[r²SCAN+rVV10] Sr2(S2O7)(SO4) (P1): static permittivity = 5.7
[PBE+D3(BJ)] WMoS3Se (Cm), 2D sheet, 2 layers: cleavage energy = 0.58 J/m2
[r²SCAN] Li2C2O4 (lithium oxalate) (P2_1/c): energy of formation = -1.72 eV/atom; vs expt.: formation enthalpy -1375 kJ/mol (powder, 298.15 K, solution calorimetry)
[r²SCAN] PtCu8 (I4/mmm): density = 10.92 g/cm³, energy above competing phases = 7 meV/atom, cohesive energy = 4.16 eV/atom, states at Fermi level = 0.28 per eV per atom
[HSE] Tl2PdCl3F (Amm2): computed band gap = 2.03 eV
[DFT-LDA] Pb3AsPO8 (R3m): mean electron mass = 0.58 m_e
[r²SCAN linear response] Ca2NiO2Cl2 (I4/mmm): magnon bandwidth by linear response = 142 meV, Curie-Weiss temperature by linear response = -439 K, magnon speed by linear response = 60.6 km/s
[GGA-PBEsol] β-LiAl (Fd-3m), +1% uniaxial strain along [110] (remark: doubtful: the k-mesh, or the interpolation on it, may be too coarse): phonon-limited resistivity at 300 K = 33.8 μΩ cm; vs expt.: unstrained LiAl (Fd-3m): resistivity 21 μΩ cm (295 K)